The atomic electron affinity of Zn is not positive, as its atom forms no stable anion. Ga's atomic electron affinity is 0.30 eV.